DFT results

Calculations on a (001) slab of barite (BaSO4) (film thickness 3.6 Å) with vdW-DF3-opt2 yield a surface ionization potential of 6.55 eV.
Calculations on Mn6B2Si in Immm with HSE12 yield a density of states N(E) averaged over approximately EF ± 0.4 eV of 0.400 states/eV per atom.
With r²SCAN, we obtain for VCuNa2O4 in Pc, No. 7 a density of 3.49 g cm⁻³, an energy relative to competing phases of 41 meV atom⁻¹ and an energy of cohesion of 4.77 eV atom⁻¹.
With PET-MAD-S 1.6 (machine-learned potential), we obtain for Pd3PtP in C2/m, No. 12 (+2% biaxial (001) strain at constant perpendicular cell length) a strain-induced change in total energy of 13.16 meV atom⁻¹ and a mean biaxial stress (tension positive) of 6.542 GPa.
With r2SCAN+rVV10, we obtain for amorphous Al0.47Hf0.35Si0.18Ox (remark: a learned potential made the glass; this method failed its lab check; its conductivities tend to be low) a vibrational thermal conductivity at 600 K in the Allen–Feldman model of 1.04 W/(m K).
Calculations on ordered Rb1.5Na0.5CuP in Pm, No. 6 with r2SCAN+rVV10 yield an electric field gradient Vzz at Na of 1.25 ×10²¹ V/m², a quadrupole asymmetry parameter for sodium of 0.23, a magnitude of CQ(Na) of 3.14 MHz, a highest Na NQR frequency of 1.58 MHz, an electric field gradient Vzz at Cu of -10.1 ×10²¹ V/m² and a quadrupole asymmetry parameter for copper of 0.06.
Calculations on conduction-band electrons in SnAg2SrSe2S2 in C2, No. 5 with HSE06 with spin–orbit coupling yield a maximum S²σ/τ at 300 K of 2.3 ×10¹⁰ W/(m K² s), a maximum S²σ/τ at 600 K of 6.0 ×10¹⁰ W/(m K² s) and a maximum S²σ/τ at 900 K of 12 ×10¹⁰ W/(m K² s).
With HSE06 with spin–orbit coupling, we obtain for conduction-band electrons in CuS2F in C2221, No. 20 a maximum S²σ/τ at 300 K of 0.69 ×10¹⁰ W/(m K² s), a maximum S²σ/τ at 600 K of 2.8 ×10¹⁰ W/(m K² s) and a maximum S²σ/τ at 900 K of 5.8 ×10¹⁰ W/(m K² s).
Calculations on Ag5Pd5Sr2 in Pmmm, No. 47 with r²SCAN yield an average Bader volume of Sr of 19.0 Å3, an average Bader volume of Pd of 21.0 Å3 and an average Bader volume of Ag of 19.2 Å3.
Calculations on GaCrB2O6 in R-3, No. 148 (parallel magnetic moments) with AM05 yield a highest spin magnetic moment among all atomic sites of 2.402 μ_B.
With r²SCAN, we obtain for a nitrogen–hydrogen defect pair (N_O–H_i) in rutile GeO2 (remark: N_O–H_i(+6) can rearrange into a lower defect; N_O–H_i(+6) may not be converged; the host may rearrange around N_O–H_i(+6)) a metastable E(+6/+5) - E_VBM of -0.96 eV.
With r2SCAN+rVV10, we obtain for the neutral cadmium vacancy in C12H11CdCl2N5O3 in P-1, No. 2 (at the Cd-rich extreme) a formation energy before relaxation of 6.50 eV.
With r²SCAN, we obtain for B2AsP in I-42d, No. 122 a highest LO frequency of the IR-active modes of 793 cm^-1.
With r2SCAN+rVV10, we obtain for amorphous Al-Hf-O-N (cation ratio Al:Hf = 83:17, N/(N+O) = 0.28) (remark: a learned potential made the glass) a mean Born effective charge of aluminum of 2.77 e, a mean Born effective charge of hafnium of 4.46 e, a mean Born effective charge of nitrogen of -2.45 e and a mean Born effective charge of oxygen of -2.10 e.
Calculations on conduction-band electrons in CuTlPS3 in P21/c, No. 14 with r2SCAN with spin–orbit coupling yield a S (300 K, doping 1e+18 cm⁻³) of -426 μV/K, a S (300 K, doping 1e+19 cm⁻³) of -235 μV/K, a S (300 K, doping 1e+20 cm⁻³) of -94 μV/K and a S (300 K, doping 1e+21 cm⁻³) of -44 μV/K.
With AM05, we obtain for AuHf in P4/mmm, No. 123 an atomic volume of 18.5 Å3/atom.
With r²SCAN, we obtain for NaInSe2 in R-3m a ΔE_hull of 0.0 meV atom⁻¹, an energy of cohesion of 3.14 eV atom⁻¹ and a density of 5.10 g cm⁻³.
Calculations on K3TlIn2Br6 in C2/m with r2SCAN+rVV10 yield an electric field gradient Vzz at Tl of -1.06 ×10²¹ V/m², a quadrupole asymmetry parameter for thallium of 0.02, an electric field gradient Vzz at In of -0.39 ×10²¹ V/m², a quadrupole asymmetry parameter for indium of 0.04, a magnitude of CQ(In) of 7.26 MHz and a highest In NQR frequency of 1.21 MHz.
Calculations on NiSrF4 in I4/mcm, No. 140 with r2SCAN+U yield a ΔE_hull of 107 meV atom⁻¹ and a density of 4.37 g cm⁻³.
Calculations on As2Te2Se in R-3m, No. 166 with r2SCAN+rVV10 yield an As RMS displacement per axis at 0 K of 0.053 angstrom, a Te RMS displacement per axis at 0 K of 0.040 angstrom and a Se RMS displacement per axis at 0 K of 0.048 angstrom.
Calculations on Al2TeO6 in P321 with r²SCAN yield a ΔE_hull of 66 meV atom⁻¹, an energy of cohesion of 5.26 eV atom⁻¹, a density of 5.33 g cm⁻³ and a spin-orbit-corrected formation energy per atom of -2.306 eV atom⁻¹.
With HSE06, we obtain for Pa2In2S5 in Cmce, No. 64 a calculated energy band gap of 0.85 eV.
With r2SCAN+rVV10, we obtain for TbRb2SbTe4 in P2/m, No. 10 a density of states effective mass for electrons of 0.32 m0, an effective conduction band density of states (300 K) of 4.5e+18 cm^-3, an energy difference between the first and second conduction bands of 0.62 eV, a hole effective mass of 0.83 m0, a m*_DOS,h of 2.4 m0 and an effective density of states in the valence band at 300 K of 9.3e+19 cm^-3.
Calculations on InAuO2 in P63/mmc, No. 194 with RPA@r2SCAN yield an enthalpy of formation of -1.16 eV atom⁻¹.
With r2SCAN+rVV10, we obtain for Pr2(C2O4)3·6H2O in P-1 a bulk modulus B of 33 GPa.
With PET-MAD-S 1.6 (machine-learned potential), we obtain for Ti2CSi MAX phase a lowest zone-center optical phonon frequency (negative if imaginary) of 121.1 cm^-1.
Calculations on Sn3Pt2NiSc3 in P-62m, No. 189 with r²SCAN yield a Re(ε) at 633 nm of 6.8 and an imaginary dielectric function ε2(633 nm) of 22.
Calculations on a (1-20) slab of ordered Cs0.5Li0.5GaSeCl2 in P1, No. 1 with r²SCAN (remark: perhaps lowered by a distortion) yield a surface energy of 0.20 J m-2.
With HSE06, we obtain for MgOHF in Pnma, No. 62 an atomic volume of 9.1 Å3/atom. Experiment gives MgOHF (Pnma) a volume of 9.10 Å³/atom (diffraction).
Calculations on C15H15N5O2 in P-1, No. 2 with HSE06 yield a calculated energy band gap of 2.07 eV.
With r²SCAN, we obtain for Ta2Ni in I4/mmm a calculated energy band gap of 0.00 eV. Experimentally, Ta2Ni (C16, I4/mcm) has a band gap of 0 eV (a metal, no gap).
With HSE06, we obtain for NiSe5 in Cmmm, No. 65 a calculated energy band gap of 0.00 eV.